DFT-PBEsol run on KCu3O2 (#164) finished: lowest optical phonon at the zone centre (negative if imaginary) = 40.69 cm⁻¹, mean electronic relative permittivity = 5.117, long-wavelength refractive index (mean over directions) = 2.262
SevenNet-l3i5+D3(BJ) (machine-learned potential) run on Y2LuAlO6 (#148) finished: lowest optical phonon at the zone centre (negative if imaginary) = 123.3 cm⁻¹
rVV10 run on NbWMoS6 (#156) finished: lowest optical phonon at the zone centre (negative if imaginary) = 23.32 cm⁻¹
DFT (r2SCAN) run on ZrMnCoGe (#216), -3% biaxial strain in the (001) plane finished: lowest optical phonon at the zone centre (negative if imaginary) = 189.1 cm⁻¹
hybrid DFT (HSE06) run on Rh2PtIn (#123) finished: lowest optical phonon at the zone centre (negative if imaginary) = 120.2 cm⁻¹
DFT (r2SCAN) run on Ni2P (Fm-3m) finished: lowest optical phonon at the zone centre (negative if imaginary) = 233.8 cm⁻¹, electron-phonon coupling constant λ = 0.389, electrons' mean free path at 300 K = 7.802 nm
DFT-PBEsol run on Mg2SrBr6 (P-62m) finished: lowest optical phonon at the zone centre (negative if imaginary) = -170.7 cm⁻¹, mean electronic relative permittivity = 4.350, long-wavelength refractive index (mean over directions) = 2.086, birefringence (extraordinary less ordinary index) = 0.031
DFT-PBEsol run on KTaAs2 (#122) finished: lowest optical phonon at the zone centre (negative if imaginary) = 15.10 cm⁻¹
PET-OMat-S+D3(BJ) (machine-learned potential) run on Cs2SeCl4Br2 (#139) finished: lowest optical phonon at the zone centre (negative if imaginary) = 39.83 cm⁻¹
hybrid DFT (HSE06) run on TaPt2 (#71), at 12 GPa finished: lowest optical phonon at the zone centre (negative if imaginary) = 120.3 cm⁻¹
DFT-PBEsol run on wurtzite boron phosphide (#186), +0.8% uniaxial strain along [0001] finished: lowest optical phonon at the zone centre (negative if imaginary) = 211.8 cm⁻¹, mean lattice thermal conductivity at 300 K = 427.4 W/(m K), lattice thermal conductivity across the c axis at 300 K = 460.6 W/(m K), lattice thermal conductivity along the c axis at 300 K = 361.1 W/(m K), mean lattice thermal conductivity at 300 K with a single isotope of each element = 467.7 W/(m K); vs expt.: unstrained BP (F-43m): thermal conductivity 490 W/(m K) (295 K, time-domain thermoreflectance), thermal conductivity 490 W/(m K); unstrained BP (cubic, F-43m): thermal conductivity 500 W/(m K) (298 K)
GAM run on chalcopyrite CdGeAs2 (I-42d), -3% uniaxial strain along [110] finished: lowest optical phonon at the zone centre (negative if imaginary) = 46.72 cm⁻¹